1. MoVTe4 [#164], -1% biaxial strain in the (0001) plane: PBEsol+DMFT electronic heat capacity coefficient γ 19.458 mJ/(mol K²)
2. TaNbCrMn [#216]: DFT-r2SCAN energy above hull 104 meV/atom, cohesive energy 5.24 eV/atom, states at Fermi level 0.52 per eV per atom, unenhanced Sommerfeld coefficient 4.84 mJ/(mol K²), density 10.92 g/cm³, formation energy with spin-orbit coupling 0.033 eV/atom
3. ScIrSi [Pnma]: DFT-r2SCAN energy above hull 0.0 meV/atom, cohesive energy 6.51 eV/atom, states at Fermi level 0.26 per eV per atom, unenhanced Sommerfeld coefficient 1.83 mJ/(mol K²), density 9.23 g/cm³, formation energy with spin-orbit coupling -1.227 eV/atom
4. LaMn8P5 [#59]: DFT-r2SCAN energy above hull 55 meV/atom, cohesive energy 4.01 eV/atom, states at Fermi level 0.50 per eV per atom, unenhanced Sommerfeld coefficient 16.7 mJ/(mol K²), density 6.15 g/cm³
5. Sr3In3Ga8 [#71]: DFT-r2SCAN energy above hull 61 meV/atom, cohesive energy 2.94 eV/atom, states at Fermi level 0.31 per eV per atom, unenhanced Sommerfeld coefficient 10.1 mJ/(mol K²), density 5.99 g/cm³
6. Fe2Al [#139]: DFT-r2SCAN energy above hull 27 meV/atom, cohesive energy 4.51 eV/atom, states at Fermi level 0.41 per eV per atom, unenhanced Sommerfeld coefficient 2.88 mJ/(mol K²), density 6.19 g/cm³
7. Pt5Ni4Co [P4/mmm], +5.4% shear strain between [110] and [001]: PBEsol+DMFT electronic heat capacity coefficient γ 84.21 mJ/(mol K²)
8. Sc6AuC4 [Cmcm]: DFT-r2SCAN energy above hull 64 meV/atom, cohesive energy 5.89 eV/atom, states at Fermi level 0.29 per eV per atom, unenhanced Sommerfeld coefficient 7.5 mJ/(mol K²), density 5.06 g/cm³, formation energy with spin-orbit coupling -0.617 eV/atom
9. Pt8AuB5 [#12]: DFT-r2SCAN energy above hull 88 meV/atom, cohesive energy 5.86 eV/atom, states at Fermi level 0.19 per eV per atom, unenhanced Sommerfeld coefficient 6.4 mJ/(mol K²), density 16.53 g/cm³, formation energy with spin-orbit coupling -0.127 eV/atom
10. Tb2Ni5C3 [#127]: DFT-r2SCAN energy above hull 0.0 meV/atom, states at Fermi level 0.28 per eV per atom, unenhanced Sommerfeld coefficient 6.6 mJ/(mol K²), density 8.45 g/cm³
11. hexagonal molybdenum monophosphide (MoP), +3% shear strain between [0001] and [11-20]: PBEsol+DMFT electronic heat capacity coefficient γ 1.996 mJ/(mol K²); vs measured: MoP (P-6m2): Sommerfeld coefficient 2.38 mJ/(mol K²) (from the heat capacity, on a single crystal)
12. RhCuZnGa [#47]: DFT-r2SCAN energy above hull 62 meV/atom, cohesive energy 3.78 eV/atom, states at Fermi level 0.51 per eV per atom, unenhanced Sommerfeld coefficient 4.76 mJ/(mol K²), density 9.53 g/cm³
13. Ag6PdBr12 [#148]: r²SCAN+rVV10 energy above hull 27 meV/atom, cohesive energy 2.52 eV/atom, states at Fermi level 0.61 per eV per atom, unenhanced Sommerfeld coefficient 27.4 mJ/(mol K²), density 5.71 g/cm³
14. Ag5F2 [#12]: DFT-r2SCAN energy above hull 51 meV/atom, cohesive energy 2.98 eV/atom, states at Fermi level 0.16 per eV per atom, unenhanced Sommerfeld coefficient 2.66 mJ/(mol K²), density 8.76 g/cm³
15. BaCaMnTe3 [Pnma]: r²SCAN+rVV10 vibrational entropy (50 K) 51.6 J/(mol K), vibrational entropy (100 K) 122.4 J/(mol K), vibrational entropy (200 K) 214.8 J/(mol K), vibrational entropy (298 K) 271.8 J/(mol K), vibrational entropy (600 K) 375.0 J/(mol K), vibrational entropy (1000 K) 451.2 J/(mol K)
16. MoGeO2 [#166], -3% uniaxial strain along [11-20], other dimensions held: PBEsol+DMFT electronic heat capacity coefficient γ 3.136 mJ/(mol K²)
17. Pd2PtAl [#123]: DFT-r2SCAN lowest optical phonon at the zone centre (negative if imaginary) 97.71 cm⁻¹, mean linear thermal expansion coefficient at 300 K 10.67 10⁻⁶/K, mean Grüneisen parameter at 300 K 2.366, heat capacity at constant pressure at 300 K 96.72 J/(mol K), entropy at 298.15 K 137.20 J/(mol K)
18. CaY2Ni4Al2 [#12]: DFT-r2SCAN energy above hull 27 meV/atom, cohesive energy 4.49 eV/atom, states at Fermi level 0.60 per eV per atom, unenhanced Sommerfeld coefficient 12.69 mJ/(mol K²), density 5.12 g/cm³
19. Ca2Pt2InSn3 [#8]: DFT-r2SCAN energy above hull 1 meV/atom, cohesive energy 4.26 eV/atom, states at Fermi level 0.33 per eV per atom, unenhanced Sommerfeld coefficient 6.16 mJ/(mol K²), density 8.58 g/cm³, formation energy with spin-orbit coupling -0.780 eV/atom
20. Sr3Zn2Sn7 [Cmmm]: DFT-r2SCAN energy above hull 76 meV/atom, cohesive energy 2.99 eV/atom, states at Fermi level 0.33 per eV per atom, unenhanced Sommerfeld coefficient 9.2 mJ/(mol K²), density 6.06 g/cm³, formation energy with spin-orbit coupling -0.394 eV/atom
21. AgCrTiS4 [#24]: DFT-r2SCAN isochoric heat capacity (50 K) 37.8 J/(mol K), isochoric heat capacity (100 K) 87.5 J/(mol K), isochoric heat capacity (200 K) 140.0 J/(mol K), isochoric heat capacity (298 K) 156.8 J/(mol K), isochoric heat capacity (600 K) 170.1 J/(mol K), isochoric heat capacity (1000 K) 172.9 J/(mol K)
22. ScZr2Co3 [#123]: DFT-r2SCAN energy above hull 6 meV/atom, cohesive energy 5.26 eV/atom, states at Fermi level 0.43 per eV per atom, unenhanced Sommerfeld coefficient 6.06 mJ/(mol K²), density 6.88 g/cm³
23. TaTi2N3 [#155]: PBEsol+DMFT electronic heat capacity coefficient γ 12.636 mJ/(mol K²)
24. ZrMnSi [#62]: DFT-r2SCAN energy above hull 0.0 meV/atom, cohesive energy 5.30 eV/atom, states at Fermi level 0.24 per eV per atom, unenhanced Sommerfeld coefficient 1.74 mJ/(mol K²), density 5.94 g/cm³
25. CrAu6Zn2 [#2]: DFT-r2SCAN energy above hull 28 meV/atom, cohesive energy 3.13 eV/atom, states at Fermi level 0.29 per eV per atom, unenhanced Sommerfeld coefficient 6.12 mJ/(mol K²), density 15.22 g/cm³, formation energy with spin-orbit coupling -0.140 eV/atom
26. Ca2Ni3 [Cmce]: DFT-r2SCAN energy above hull 9 meV/atom, cohesive energy 3.73 eV/atom, states at Fermi level 0.49 per eV per atom, unenhanced Sommerfeld coefficient 5.75 mJ/(mol K²), density 4.80 g/cm³
27. Ba2Ag2Zn15 [#166]: DFT-r2SCAN energy above hull 72 meV/atom, cohesive energy 1.83 eV/atom, states at Fermi level 0.39 per eV per atom, unenhanced Sommerfeld coefficient 17.5 mJ/(mol K²), density 7.23 g/cm³
28. MgCo6P4 [#187]: DFT-r2SCAN vibrational entropy (50 K) 8 J/(mol K), vibrational entropy (100 K) 47 J/(mol K), vibrational entropy (200 K) 152 J/(mol K), vibrational entropy (298 K) 239 J/(mol K), vibrational entropy (600 K) 416 J/(mol K), vibrational entropy (1000 K) 552 J/(mol K)
29. ordered RuAl0.25Ga0.75 [#229]: PET-OMAD-S (machine-learned potential) mean linear thermal expansion coefficient at 300 K 10.03 10⁻⁶/K, mean Grüneisen parameter at 300 K 2.153, heat capacity at constant pressure at 300 K 47.28 J/(mol K), entropy at 298.15 K 60.74 J/(mol K)
30. PdInTaO6 [P42nm]: DFT-r2SCAN vibrational entropy (50 K) 9.0 J/(mol K), vibrational entropy (100 K) 38.7 J/(mol K), vibrational entropy (200 K) 106.2 J/(mol K), vibrational entropy (298 K) 166.5 J/(mol K), vibrational entropy (600 K) 298.8 J/(mol K), vibrational entropy (1000 K) 407.7 J/(mol K)
31. Sc3In2AlN6 [P2/m]: PET-OMAD-S (machine-learned potential) lowest optical phonon at the zone centre (negative if imaginary) 121.4 cm⁻¹, mean linear thermal expansion coefficient at 300 K 10.05 10⁻⁶/K, mean Grüneisen parameter at 300 K 2.017, heat capacity at constant pressure at 300 K 241.9 J/(mol K), entropy at 298.15 K 225.8 J/(mol K)
32. TlNdSe2 [R-3m]: r²SCAN+rVV10 isochoric heat capacity (50 K) 54.8 J/(mol K), isochoric heat capacity (100 K) 82.8 J/(mol K), isochoric heat capacity (200 K) 94.8 J/(mol K), isochoric heat capacity (298 K) 97.6 J/(mol K), isochoric heat capacity (600 K) 99.2 J/(mol K), isochoric heat capacity (1000 K) 99.6 J/(mol K)